DFT results

At the r2SCAN+rVV10 level, C20H26MnN4O12S2 (space group P-1, #2) shows an elastic constant C45 of 4.5 GPa, an elastic constant C46 of -3.1 GPa and an elastic constant C56 of 0.2 GPa.
According to AM05, CsLiO4S (space group F-43m, #216) has a softest optical mode frequency at q = 0 (negative if unstable) of 48.93 cm⁻¹, an average electronic part of the relative permittivity of 2.319, a mean long-wavelength refractive index of 1.523 and a signed birefringence (nε − nω) of 0.000.
At the HSE06 level, CdCu2I4 (space group P-42m, #111) shows a softest optical mode frequency at q = 0 (negative if unstable) of 42.27 cm⁻¹.
At the HSE06 level, Br7SSc3 (space group P3m1, #156) shows a theoretical lowest direct bandgap of 3.65 eV, a theoretical SOC-corrected band gap of 3.50 eV and a theoretical smallest same-k valence-to-conduction gap with SOC of 3.50 eV.
At the r²SCAN level, Al2Ga7 (space group P-31m, #162) shows an average volume per atom of 17 Å³ per atom.
According to r2SCAN+rVV10 with HSE06 band edges, cubic InP(110) on an orthorhombic Ag2SeO4(011) substrate has a valence-band offset (InP minus Ag2SeO4) of 1.43 eV and a conduction-band offset (InP minus Ag2SeO4) of 0.776 eV.
As measured, Pd2Si (P-62m) has a volume of 13.94 Å³/atom (diffraction). At the AM05 level, Pd2Si (space group Fm-3m, #225) shows an average volume per atom of 15 Å³ per atom.
According to r²SCAN, HfMoNb (space group P4/nmm, #129) has a unit-cell edge length a of 3.280 Å, a lattice parameter c of 10.25 Å, a ρ_calc of 11.06 g cm⁻³, an average nearest-neighbor distance of 2.791 Å and a smallest separation between any molybdenum atom and another atom of 2.768 Å.